Crystal	Space group	lab value	Theory	Remark	Result
Zn$_{3}$MgS$_{4}$	No. 215	Zn0.75Mg0.25S (alloy, P63mc): band gap = 3.95 eV (film, 300 K, optical transmission)	G0W0 with the Wannier-Mott model (from r2SCAN)	with the binding by the Wannier-Mott model	theoretical optical energy gap from BSE on top of G0W0 3.88 eV; lowest G₀W₀-BSE excitation energy at Q = 0 3.88 eV
Na3LaO3	Pm-3m	-	G0W0 with the Bethe-Salpeter equation (from r2SCAN)	-	theoretical optical energy gap from BSE on top of G0W0 2.37 eV; lowest G₀W₀-BSE excitation energy at Q = 0 2.37 eV; theoretical binding energy of the exciton associated with the optical gap 0.38 eV
AuAsO$_{4}$	No. 15	-	G0W0 with the Bethe-Salpeter equation (from r2SCAN)	-	theoretical optical energy gap from BSE on top of G0W0 2.65 eV; lowest G₀W₀-BSE excitation energy at Q = 0 2.70 eV; theoretical binding energy of the exciton associated with the optical gap 1.65 eV